Simulation summary

Li2PdCl6 in C2/m by r2SCAN+rVV10 => magnetic moment 0.00 μB per atom
TlK5P2S in Imm2 by r2SCAN+rVV10 => volume 36.7 Å³ per atom
IrRh6B3 in P63mc by r²SCAN => magnetic moment 0.00 μB per atom
HfZr2TiS8 in Amm2, sheet, 2 layers by MACE-MPA-0+D3(BJ) (machine-learned potential) => cleavage energy 0.36 J/m²
InSCl in Pmmn by r2SCAN+rVV10, averaged at 300 K => mean hole mass 0.88 mₑ
NbNaS6 in Cc by crystal optics for second-harmonic generation (r2SCAN's bands, shifted to HSE06's gap) => shortest phase-matched harmonic 516 nm, birefringence at 1550 nm 0.466, walk-off of the best phase-matched direction at 1550 nm 8.2 degrees
half-Heusler PdMgSb in F-43m by PBEsol => density of states within about 0.2 eV of the Fermi level 0.408 states/eV per atom, mean Fermi velocity 8.222 10⁵ m/s, shear modulus (Hill average) 32.93 GPa, Young's modulus (Hill average) 88.20 GPa, elastic constant C11 129.8 GPa, elastic constant C12 72.17 GPa
CoSr2O3F in Aea2 by r²SCAN => largest atomic moment 2.65 μB, magnetisation 0.00 T, lead of parallel spins over the best other order -129 meV per magnetic atom; vs measured: CoSr2O3F (alloy, I4/mmm): ordered moment = 3.18 μB (for Co, 3 K, neutron powder diffraction)